First-principles data

r2SCAN+rVV10 with HSE06 band edges run on cubic LuRh2(110)/1:2 ordered perovskite barium magnesium niobate (11-20) Schottky contact (remark: this method failed a lab check: a barrier's change between two metals on one substrate) finished: electron barrier = 0.53 eV, hole barrier = 3.72 eV
r2SCAN+U run on (010) FeNbO4 surface (C2/m, monoclinic), outermost layer a half layer of FeNbO4, subsurface FeNbO4, from the bulk band edges finished: surface electron affinity = 4.2 eV
DFT (r2SCAN) run on substitutional Y on the Ti site at the Ti(0001)/4H-SiC(0001) interface, 0.76×10¹⁴ per cm² (remark: the contact is strongly strained; an idealized interface; this method failed its lab check on Si and Ge) finished: segregation energy (from the interior of Ti) = 0.11 eV
DFT (r2SCAN) run on KCuO2 (Cmcm) finished: volume = 17 Å³ per atom [experimental value: volume 17.33 Å³/atom (diffraction)]
DFT (r2SCAN) run on arsenopyrite-type FeSbS finished: shear modulus = 105 GPa, Young's modulus = 247 GPa
the study of doping limits (r2SCAN+rVV10, against HSE06's band edges) run on CuIn3Sb2Te2 (C2, monoclinic) finished: p-type doping limit above the valence-band top = 0.11 eV, n-type doping limit below the conduction-band bottom = 0.08 eV
r2SCAN+U run on V2O3F (Imma) finished: rms displacement along one axis at 298 K (V) = 0.062 Å, rms displacement along one axis at 298 K (O) = 0.075 Å, rms displacement along one axis at 298 K (F) = 0.085 Å
r2SCANh run on Sr16Ag2Zr3Ti11O48 (P1, triclinic) finished: calculated band gap with spin-orbit coupling = 1.63 eV, density = 5.36 g/cm³, energy above competing phases = 44 meV/atom